Computed values

Formula  Space group  System  Method  Remark  Result  measured
cubic platinum dinitride  Pa-3, no. 205  -  DFT (r2SCAN)  -  first-order pressure coefficient of the electronic gap 25.2 meV/GPa; calculated hydrostatic deformation potential of the gap (dE_g/dlnV) -8.09 eV; calculated V(∂E<sub>g</sub>^dir/∂V) -7.65 eV; bulk modulus (K) 321 GPa  bulk modulus = 372 GPa (X-ray equation of state)
monoclinic ordered SiSe<sub>1.5</sub>S<sub>0.5</sub>  Cm, no. 8  Si-site Al, growth conditions giving the lowest defect formation energy  r2SCAN+rVV10 with HSE06 band edges  further charges may be stable  defect formation enthalpy with the Fermi energy at midgap 0.28 eV  -
monoclinic Zr<sub>5</sub>Bi<sub>2</sub>  C2/c, no. 15  -  DFT (r2SCAN)  -  Re(ε) at 633 nm 3.9; imaginary part of the dielectric constant at a wavelength of 633 nm 22  -
orthorhombic Rb<sub>2</sub>Se<sub>3</sub>  Cmc2<sub>1</sub>, no. 36  -  r2SCAN with spin–orbit coupling  The undoped crystal's own electrons and holes change the coefficient by 10 μV/K or more up to 10¹⁹ per cm³ at 900 K, and the second set's often at heavier doping and lower temperature too. Those values, of which some even have their sign reversed, hang on the gap, and on giving electrons and holes the same relaxation time. r2SCAN usually makes a gap too narrow. HSE06 gives these bands a gap of 1.55 eV  intrinsic Seebeck coefficient at 600 K with DOS scattering -831 μV K⁻¹; intrinsic Seebeck coefficient at 900 K with DOS scattering -571 μV K⁻¹  -